Computed values

WMoTeSe2S (P3m1) / r2SCAN+rVV10 / mean atomic volume 21.1 Å3/atom
monoclinic Ga₃Au₉La (C2/m) / r²SCAN / mean atomic volume 18.5 Å3/atom
rhombohedral Ga₂YLaO₆ (R3) / r²SCAN / mean atomic volume 11.5 Å3/atom
tetragonal NiRh₂ScB (P4/mmm), (110) plane strained biaxially by -3% / MACE-MPA-0 (machine-learned potential) / mean atomic volume 12.9 Å3/atom
alpha-lanthanum dicarbide / rev-vdW-DF2 / mean atomic volume 16.8 Å3/atom [expt.: volume = 16.95 Å³/atom (diffraction)]
NaBaSn (Pnma) / r2SCAN+rVV10 / mean atomic volume 36.1 Å3/atom
tetragonal AlAgGeSe₄ (I4̄) / SCAN0 / mean atomic volume 25.0 Å3/atom
monoclinic PuSr₂KO₆ (P2₁/c) / r²SCAN / mean atomic volume 16.3 Å3/atom